formula & space group & theory & isobaric heat capacity C_p at 300 K (PBEsol) [J/(mol K)] & expt. \\
\hline
TiSnS₃ (titanium tin sulfide) & #62 & PBEsol, quasi-harmonic to first order, at constant pressure, with the electrons' part, if any & 116.5 & - \\
Zr5Pb3As & P63/mcm & PBEsol, quasi-harmonic to first order, at constant pressure, with the electrons' part, if any & 221.4 & - \\
BaAg₂GeS₄ & #121 & PBEsol, quasi-harmonic to first order, at constant pressure & 187.2 & - \\
La₂Pt₃Ge₅ (lanthanum platinum germanide) & #72 & PBEsol, quasi-harmonic to first order, at constant pressure, with the electrons' part, if any & 247 & - \\
Na₂Sm₃Hg₂Tl₂ intermetallic & #139 & PBEsol, quasi-harmonic to first order, at constant pressure, with the electrons' part, if any & 231.3 & - \\
Y₃ThCoC₃ (yttrium thorium cobalt carbide) & #44 & PBEsol, quasi-harmonic to first order, at constant pressure & 176.0 & - \\
CaTaN₂ (calcium tantalum nitride) & #166 & PBEsol, quasi-harmonic to first order, at constant pressure & 81.2 & - \\
BaPbAu₄S₄ (barium lead gold sulfide) & #5 & PBEsol, quasi-harmonic to first order, at constant pressure & 235 & - \\
HoPd₄Ge₃ (holmium palladium germanide) & #123 & PBEsol, quasi-harmonic to first order, at constant pressure, with the electrons' part, if any & 199.2 & - \\
L21 ErAg₂In & - & PBEsol, quasi-harmonic to first order, at constant pressure, with the electrons' part, if any & 102.0 & - \\
Y₂PdAg₂ intermetallic & #139 & PBEsol, quasi-harmonic to first order, at constant pressure, with the electrons' part, if any & 126.5 & - \\
LuPO₄ & #63 & PBEsol, quasi-harmonic to first order, at constant pressure & 102.0 & LuPO4 (I41/amd): heat capacity = 99.72 J/(mol K) (298.15 K, fit to adiabatic and drop calorimetry) \\
Mg₃Rh₅ intermetallic & #229 & PBEsol, quasi-harmonic to first order, at constant pressure, with the electrons' part, if any & 193.6 & - \\
CeAlSi₂ (cerium aluminum silicide) & #164 & PBEsol, quasi-harmonic to first order, at constant pressure & 93.6 & - \\
DyZnSn intermetallic & #194 & PBEsol, quasi-harmonic to first order, at constant pressure, with the electrons' part, if any & 73.8 & - \\
Ga₃Si₅P₂ & #166 & PBEsol, quasi-harmonic to first order, at constant pressure, with the electrons' part, if any & 212 & - \\
Hf₃Al₂ intermetallic & #136 & PBEsol, quasi-harmonic to first order, at constant pressure, with the electrons' part, if any & 120.5 & - \\
CaPtSi₃ (calcium platinum silicide) & #107 & PBEsol, quasi-harmonic to first order, at constant pressure, with the electrons' part, if any & 115.0 & - \\
SmTcPO & #129 & PBEsol, quasi-harmonic to first order, at constant pressure & 88.4 & - \\
ScSiB & #109 & PBEsol, quasi-harmonic to first order, at constant pressure & 57.0 & - \\
Pd₃Cd₄Ga intermetallic & #140 & PBEsol, quasi-harmonic to first order, at constant pressure, with the electrons' part, if any & 201.6 & - \\
Th₂Au₂InAl intermetallic & #115 & PBEsol, quasi-harmonic to first order, at constant pressure & 147.6 & - \\
zinc-blende MgSe & - & PBEsol, quasi-harmonic to first order, at constant pressure, with the electrons' part, if any & 46.2 & MgSe (rock salt, Fm-3m): heat capacity = 47.98 J/(mol K) (298 K) \\
Zn₂Ga₇P₉ (zinc gallium phosphide) & #44 & PBEsol, quasi-harmonic to first order, at constant pressure, with the electrons' part, if any & 405 & - \\